Laboratory data

[measured] MgSb2O6 (bystromite, P42/mnm, 18 atoms per cell, natural mineral): conventional cell volume = 201.7 Å³
[measured] YbH4N2 (I41/amd, 28 atoms per cell, 293 K, diffraction): conventional cell volume = 281.1 Å³
[measured] Ti2AlC (P63/mmc, 8 atoms per cell): conventional cell volume = 110.2 Å³
[measured] Ag2H5C5SNCl2 (P21/c, Z = 4, 293 K, diffraction): conventional cell volume = 855.3 Å³
[measured] U13O34 (Amm2, Z = 2, diffraction): conventional cell volume = 1439 Å³
[measured] H10C4BrNO (P21/c, 68 atoms per cell, 173 K, diffraction): conventional cell volume = 628.1 Å³
[measured] Ni2MnGa (cubic L2_1 Heusler austenite, Fm-3m, Z = 4, powder, neutron diffraction): conventional cell volume = 197.6 Å³
[measured] GeBi2Te4 (alloy, R-3m, hexagonal axes, 21 atoms per cell, 295 K, synchrotron X-ray powder diffraction): conventional cell volume = 670 Å³
[measured] LaBr3 (P63/m, 8 atoms per cell): conventional cell volume = 247.9 Å³
[measured] CeNi2Ge2 (ThCr2Si2 type, I4/mmm, Z = 2): conventional cell volume = 169.7 Å³
[measured] Nd3CoGe2 (Pnma, 24 atoms per cell, polycrystal, 300 K, powder X-ray diffraction): conventional cell volume = 575.1 Å³
[measured] C2H8O5N (P-1, 64 atoms per cell, 150 K, diffraction): conventional cell volume = 528 Å³